Computed values

According to hybrid DFT (HSE06), tetragonal O4 Pb1 Zr1 (I4<sub>1</sub>md, #109) has a calculated least direct gap of 2.28 eV, a calculated band gap with spin-orbit coupling of 2.30 eV and a calculated least direct gap with spin-orbit coupling of 2.30 eV.

At the r2SCAN+U level, Rb3PuO4(OH)2·3H2O (C2/c) shows a calculated least direct gap of 2.73 eV and a calculated band gap with spin-orbit coupling of 2.13 eV.

According to hybrid DFT (HSE06), tetragonal In1 K1 Te2 (I4/mcm, #140) has a calculated least direct gap of 1.99 eV and a calculated band gap with spin-orbit coupling of 1.57 eV.

At the DFT (r2SCAN) level, YSbO4 (P-1) shows a calculated least direct gap of 3.40 eV and a calculated band gap with spin-orbit coupling of 3.32 eV.

At the r2SCAN+rVV10 level, triclinic F12 Os2 Ra1 (P-1, #2) shows a calculated least direct gap of 2.16 eV and a calculated band gap with spin-orbit coupling of 1.81 eV.

According to hybrid DFT (HSE06), orthorhombic F11 Np2 Rb1 (Ibam, #72) has a calculated least direct gap of 3.66 eV.

At the vdW-DF-cx level, rhombohedral P2 S6 Sn1 (R3, #146) shows a calculated least direct gap of 1.32 eV.

According to hybrid DFT (HSE06), Ca4SnSe5 (C2/m) has a calculated least direct gap of 2.80 eV, a calculated band gap with spin-orbit coupling of 2.48 eV and a calculated least direct gap with spin-orbit coupling of 2.79 eV. Measurements on Sn0.2Ca0.8Se (alloy, Fm-3m) find a band gap of 2.0 eV (film).

According to hybrid DFT (HSE06), BaCrPuN4 (P-1) has a calculated least direct gap of 1.95 eV.

According to hybrid DFT (HSE06), rhombohedral Ag1 Cs2 F12 Tl3 (R-3m, #166) has a calculated least direct gap of 2.52 eV, a calculated band gap with spin-orbit coupling of 2.39 eV and a calculated least direct gap with spin-orbit coupling of 2.39 eV.

At the hybrid DFT (HSE06) level, monoclinic Mo1 Na1 O5 P1 (C2/c, #15) shows a calculated least direct gap of 0.83 eV.

At the hybrid DFT (HSE06) level, monoclinic Ba1 F8 Sb2 (C2/m, #12) shows a calculated least direct gap of 6.30 eV, a calculated band gap with spin-orbit coupling of 5.68 eV and a calculated least direct gap with spin-orbit coupling of 6.26 eV.

At the hybrid DFT (HSE06) level, trigonal Cs3 Gd1 O6 Sb2 (P-3m1, #164) shows a calculated least direct gap of 3.84 eV and a calculated band gap with spin-orbit coupling of 3.74 eV.

According to hybrid DFT (HSE06), rhombohedral Ba1 K2 O8 Pb3 (R3m, #160) has a calculated least direct gap of 2.22 eV, a calculated band gap with spin-orbit coupling of 2.22 eV and a calculated least direct gap with spin-orbit coupling of 2.22 eV.

At the DFT (r2SCAN) level, perovskite barium uranate(IV) (Pnma, #62) shows a calculated least direct gap of 0.50 eV.

At the DFT (r2SCAN) level, monoclinic Ag1 Cu1 F6 Rb1 (C2, #5) shows a calculated least direct gap of 0.85 eV.